At the r2SCAN level, the rubidium lithium zinc selenide RbLiZnSe2 (I-4m2) shows a ΔEf of -1.3 eV/atom.
According to r²SCAN+rVV10 with HSE06 band edges, a vacancy on the In sublattice in copper indium aluminum telluride Cu2InAlTe4 (I-42m) (at the defect's most favorable μ limit) (remark: further charges may be stable) has a defect formation energy at mid-gap of 1.49 eV.
At the r2SCAN level, Ga7NP3Sb3 (R3m) (at the lattice parameters of Ga7NP3As3) shows an average nearest-neighbor distance of 2.261 Å and a mean distance d_avg of the 4 nearest atoms from the Sb site of 2.486 Å.
At the HSE06 level, substitutional Pt on the Ge site in hexagonal GeSb4Te7 (substituted fraction x = 1/4) (remark: doubtful: it includes the strain energy of another functional's geometry) shows a substitution energy E_sub of 0.3 eV.
At the PBE0 level, a pair made of substitutional Zn on the Ga site and substitutional In on the Ga site in monoclinic Ga2O3 shows a pairing energy ((In_Ga–Zn_Ga)^+1 formed from In_Ga^0 + Zn_Ga^+1, > 0 is attractive) of -0.06 eV, a pairing energy ((In_Ga–Zn_Ga)^0 formed from In_Ga^0 + Zn_Ga^0, > 0 is attractive) of -0.03 eV and a pairing energy ((In_Ga–Zn_Ga)^-1 formed from In_Ga^0 + Zn_Ga^-1, > 0 is attractive) of 0.01 eV.
According to r2SCAN, intermetallic Sr2Cu6GaAl (R-3m) has a wavelength of the dip in reflectivity of 720 nm and a reflectance at the dip of 68 %.
According to r2SCAN, the strontium niobium oxide Sr4Nb2O9 (P6_3/m) has a pressure derivative of the band gap of 1.6 meV/GPa, a calculated change in band gap per unit volumetric strain of -0.15 eV, a calculated V(∂Eg^dir/∂V) of -0.74 eV and a K of 90.1 GPa.
According to LDA, neutral B at an interstitial site in titanium nickel antimonide Ti2Ni9Sb (P4/mmm) (48-site supercell) has a near-Fermi-level density of states (DOS, window half-width ≈ 0.4 eV) of 0.503 states/eV per atom.
At the rVV10 level, L21 AlCo2Ti shows a stiffness matrix element C12 of 132.9 GPa, a stiffness matrix element C44 of 120.6 GPa, a largest local spin magnetic moment μ_spin of 0.620 Bohr magnetons, a Poisson's ratio νH in the Hill approximation of 0.270, a polycrystalline longitudinal sound velocity of 6.988 km s⁻¹ and a transverse sound velocity vt of the polycrystalline aggregate of 3.921 km s⁻¹. Measurements on AlCo2Ti (Fm-3m) find an ordered moment of 0.35 μB (for Co).
At the r²SCAN+rVV10 level, Nb5Sb2Te2 (C2/m) shows a modulus of rigidity of 57 GPa and a modulus of elasticity of 145 GPa.
At the PET-MAD-S 1.6 (machine-learned potential) level, NaAlSi (P-6m2) shows a ΔEf of -0.1 eV/atom.
At the r²SCAN+rVV10 with HSE06 band edges level, substitutional Al on the Zn site in ordered Mg0.5Zn0.5Te (I-42d) (at the defect's most favorable μ limit) (remark: further charges may be stable) shows a defect formation energy at mid-gap of 0.17 eV.